DFT results

Compound & Symmetry & Functional & Result & observed \\
\hline
cubic CaPb$_{3}$ & Pm$\bar{3}$m & PBEsol with spin–orbit coupling & Δ$_{SC}$ 0.026 meV; λ$_{L}$ 68 nm; ξ 4000 nm; phonon-enhanced Sommerfeld coefficient 3.6 mJ/(K² mol of formula units); N_↑(E$_{F}$) + N_↓(E$_{F}$) 0.27 per eV per atom; plasma frequency 3.5 eV & - \\
orthorhombic Fe$_{3}$CoNi$_{2}$ & Cmmm & r2SCAN meta-GGA & magnetization M 2.0 μB/atom & - \\
hexagonal Nb$_{2}$CP & P6$_{3}$/mmc & r2SCAN meta-GGA & shear modulus of elasticity 147 GPa; E-modulus 365 GPa; ν 0.24; theoretical density 6.96 g cm⁻³; bulk modulus (K) 232 GPa; universal anisotropy index (5G_V/G$_{R}$ + K$_{V}$/K$_{R}$ − 6) 0.30 & density = 7.09 g/cm³ (theoretical density from lattice parameters) \\
triclinic TlSbS$_{2}$ & P$\bar{1}$ & r2SCAN meta-GGA & average volume per atom 29 A^3/atom & - \\
monoclinic CuAl$_{5}$Se$_{8}$ & C2 & r2SCAN meta-GGA & B/G 1.67; longitudinal speed of sound 4.45 km s⁻¹; transverse speed of sound 2.57 km s⁻¹; Debye-averaged speed of sound 2.85 km s⁻¹; characteristic Debye temperature Θ 295 K; minimum lattice thermal conductivity κ$_{min}$ 0.64 W m-1 K-1 & - \\
monoclinic TaWSi$_{4}$ & C2/m & r2SCAN meta-GGA & 450 nm reflectance 49 %; 550 nm reflectance 50 %; 633 nm reflectance 43 %; 650 nm reflectance 42 % & - \\
trigonal Cs$_{2}$IrF$_{6}$ & P$\bar{3}$m1 & r2SCAN meta-GGA & average volume per atom 19 A^3/atom & volume = 18.78 Å³/atom (296 K, diffraction) \\
orthorhombic Ce$_{2}$YN$_{3}$ & Immm & HSE06 hybrid DFT & magnitude of the largest Ce magnetic moment within atomic spheres 0.85 μ_B & - \\